Computed values

MnNiIr$_{2}$ (I4/mmm, #139)
functional: r2SCAN meta-GGA
PDOS(E$_{F}$) of manganese 3d orbitals per eV per atom of Mn: 0.42
PDOS(E$_{F}$) of nickel 3d orbitals per eV per atom of Ni: 0.75
PDOS(E$_{F}$) of iridium 5d orbitals per eV per atom of Ir: 0.77

Sr3Si5 (Fdd2)
functional: r2SCAN meta-GGA
dip position in the reflection spectrum: 460 nm
reflectivity at the bottom of the spectral dip: 38 %

Ir1 La2 O6 Zn1 (P2₁/c), under an applied pressure of 7.5 GPa
functional: OFR2
electronic density of states near the Fermi level (within about 0.4 eV): 0.488 states/eV per atom
spin polarization near the Fermi level: -32.92 %
largest local magnetic moment (spin contribution): 0.543 μ_B
measured: Ir1 La2 O6 Zn1 (monoclinic double perovskite, P21/c) at ambient pressure: ordered moment 0.87 μB (for Ir, 1.8 K, neutron powder diffraction)

Ni$_{3}$AlGe (P$\bar{1}$, #2)
functional: r2SCAN meta-GGA
Ge 4p orbital occupancy per atom: 3.0
band center ε_4p − E$_{F}$ of occupied Ge states: -4.90 eV

RhPtAg (P4/nmm, #129)
functional: r2SCAN meta-GGA
computed band-gap energy (incl. SOC): 0.00 eV

Rb$_{2}$HgSnBr$_{6}$ (R$\bar{3}$, #148)
functional: r2SCAN+rVV10
computed band-gap energy: 0.7 eV

TaV$_{4}$Ru$_{5}$ (P4/mmm, #123)
functional: r2SCAN meta-GGA
abs. cross section per particle volume (small sphere in water, 400–700 nm): 6.7 μm²/μm³
abs. cross section per particle volume (small sphere in water, 700–1350 nm): 3.3 μm²/μm³

calcium hexafluorosilicate (Fm3̄m, cubic), hole transport
functional: r2SCAN + spin-orbit coupling
remark: The holes are so heavy that they may hop rather than move in bands, which the calculation assumes
maximum PF/τ at 300 K: 27 ×10¹⁰ W/(m K² s)
maximum PF/τ at 600 K: 29 ×10¹⁰ W/(m K² s)
maximum PF/τ at 900 K: 27 ×10¹⁰ W/(m K² s)